Computed values

Within hybrid DFT (HSE06), rhombohedral CsGeCl3 (R3m) is found to have a calculated band gap of 2.29 eV.
Within DFT (PBEsol), the (010) surface plane of orthorhombic SrCl2 (strontium chloride) (Pnnm) (film thickness 10.0 Å) is found to have a calculated band gap of 5.06 eV. As measured, bulk SrCl2 (Fm-3m) has a band gap of 7.5 eV (Cl K and L2).
IrCu (P-6m2) (+2.25% biaxial strain in the (0001) plane, other dimensions held) was studied in DFT (PBEsol), where its calculated band gap equals 0.00 eV.
K2NaBAs2 (Immm) was studied in hybrid DFT (HSE06), where its calculated band gap equals 1.40 eV.